| Formula | Space group | Case | Theory | Remark | Result | measured |
|---|---|---|---|---|---|---|
| hexagonal indium gallium sulfide (InGaS$_2$) | #186 | nanosheet, 1 layer | DFT (LDA) | doubtful | surface electron affinity (EA) 4.91 eV | - |
| ScTiV2Ge2 | P4mm | - | DFT (r2SCAN) | - | net spin moment 0.00 μB per atom | - |
| B2 ScRu | Pm-3m | -1% biaxial strain in the (001) plane | DFT-PBEsol | - | density of states within about 0.2 eV of the Fermi energy 0.879 states/eV per atom; mean magnitude of the group velocity on the Fermi surface 5.376 10⁵ m/s; orientationally averaged unscreened plasma frequency 7.599 eV; bare in-plane plasma frequency ω$_p$,ab 7.618 eV; unscreened plasma frequency along c 7.562 eV; orientation-averaged ρλ product 6.222 10⁻¹⁶ Ω m² | - |
| tetragonal intermetallic NiFe | #99 | substitutional Al impurity at the Fe site (site 1 of 4), 25% Al | DFT-PBE | - | unit-cell parameter a 2.564 Å; c-axis lattice parameter 14.01 Å; mean distance between the dopant and its 12 nearest neighbours 2.544 Å; volume change per atom 1.803 % | - |
| β-SrCN$_2$ | - | - | DFT (r2SCAN) | - | unit-cell parameter a 3.975 Å; c-axis lattice parameter 15.13 Å; crystallographic density D$_x$ 3.072 g cm⁻³; average nearest-neighbour interatomic distance 1.582 Å | a = 3.973, c = 15.028 Å (293 K, diffraction) |
| trigonal rubidium nickel cobalt oxide (RbNi$_2$CoO$_6$) | #162 | temperature: 300 | Boltzmann equation in PET-MAD, on a structure that the potential relaxed and DFT didn't | - | mean LTC at room temperature (phonon Boltzmann equation, machine-learned force field) 37.94 W/(m K); BTE-calculated κ$_{latt}$ in the direction of easiest heat flow at room temperature (ML interatomic potential) 56.17 W/(m K); lowest directional lattice thermal conductivity at room temperature from the Boltzmann transport equation with a machine-learning interatomic potential 1.48 W/(m K); lattice thermal conductivity anisotropy ratio κ$_{max}$/κ$_{min}$ at room temperature (BTE, machine-learned potential) 37.91; directionally averaged lattice thermal conductivity κ$_L$ of the isotopically pure crystal at room temperature from the phonon BTE with an ML potential 41.50 W/(m K); MLIP-BTE average phonon linewidth normalized by frequency at room temperature 0.6 % | - |
| monoclinic vanadium tungsten chloride (VWCl$_6$) | #10 | - | r2SCAN+U+rVV10 | - | E$_f$ -1.28 eV per atom | - |
| LuRu2In | Fm-3m | - | DFT (r2SCAN) | - | E$_f$ -0.24 eV per atom | - |
| tetragonal Na$_3$Cl$_2$Br | #139 | +2% biaxial strain in the (110) plane | PW91 | - | atomic volume 25.6 Å^3/atom | - |
| orthorhombic PbBi$_2$O$_3$(TeO$_3$) | #36 | - | DFT (r2SCAN) | - | max. k_t² 3.4 %; maximum longitudinal piezoelectric coefficient d$_{33}$ 30.5 pC/N; highest longitudinal piezoelectric stress constant 1.10 C m⁻²; maximum effective transverse piezoelectric coefficient e$_{31}$,f 2.29 C m⁻²; highest longitudinal piezoelectric g constant 67.0 mV m/N; (e$_{31}$,f²/ε)_max 12.4 GPa | - |
| orthorhombic Lu$_2$NiCO$_2$ | #71 | - | r2SCAN+rVV10 | - | net spin moment 0.00 μB per atom | - |
| tetragonal TiSiAs | #129 | - | DFT-PBEsol | - | intrinsic (phonon-limited) resistivity along the easy transport direction at room temperature 14.47 μΩ·cm; resistivity anisotropy ρ$_{max}$/ρ$_{min}$ 4.38; square-wire resistivity ρ (w = 8 nm, T = 300 K) 29.6 μΩ·cm | - |
| GaInAs2 on Ga3InAs2Sb2 at +0% strain, anion first | - | - | PBE | positive if it keeps its carrier in the second material | valence band offset 0.256 eV; CBO -0.112 eV | - |
| tetragonal potassium strontium samarium hydride (K$_2$SrSmH$_6$) | #129 | - | DFT-PBE | - | crystallographic density D$_x$ 3.08 g cm⁻³; signed distance to the hull of all other phases (positive above) 39 meV/atom; electronic density of states at the Fermi level N(E$_F$) 0.10 per eV per atom | - |
| orthorhombic CsAg$_2$PS$_4$ | #23 | - | r2SCAN+rVV10 | - | E$_f$ -0.58 eV per atom | - |
| BaNi(CO3)2 | R-3c | - | DFT (r2SCAN) | - | site magnetic moment (max.) 1.69 Bohr magnetons; spontaneous magnetization 0.00 T; E(lowest non-FM order) − E(FM) -4 meV per magnetic atom | - |
| rhombohedral intermetallic BaCd | #166 | - | PET-OMAD-S (machine-learned potential) | - | bulk modulus K 23 GPa | - |
| tetragonal cesium lithium tungsten oxide (CsLiWO$_4$) | #82 | - | DFT (r2SCAN) | - | net spin moment 0.00 μB per atom | - |
| trigonal intermetallic Ni$_2$Ga$_3$ | #164 | - | DFT-PBEsol | - | density of states within about 0.2 eV of the Fermi energy 0.273 states/eV per atom; orientationally averaged unscreened plasma frequency 5.507 eV; bare in-plane plasma frequency ω$_p$,ab 5.903 eV; unscreened plasma frequency along c 4.614 eV; orientation-averaged ρλ product 12.77 10⁻¹⁶ Ω m²; bulk resistivity × MFP, basal plane 11.25 10⁻¹⁶ Ω m² | - |
| AlInSb2 | P-4m2 | - | DFT-PBE | - | energy of mixing ΔE$_{mix}$ (reference states: AlSb and InSb, both in space group F$\bar{4}$3m) 11.25 meV/atom | - |
| trigonal scandium copper sulfide (ScCuS$_2$) | #156 | +1.6% uniaxial strain along [0001] | DFT-PBEsol | - | m$_e$* 0.65 mₑ | - |
| orthorhombic scandium technetium boride (ScTcB$_2$) | #62 | - | PBEsol, Reuss's bound at 300 K | - | PBEsol-calculated K$_{Reuss}$ at room temperature 211.2 GPa | - |
| monoclinic AgBiSbAs$_5$P$_8$ | #11 | - | DFT (r2SCAN) | - | atomic volume 26.1 Å^3/atom | - |
| PtNiGeSi | Pm | Ga substituting for Pt (next to 2 Ge, 2 Ni, 2 Pt and 4 Si), 1 in 8 | SevenNet-0 (machine-learned potential) | - | substitutional energy 1.41 eV | - |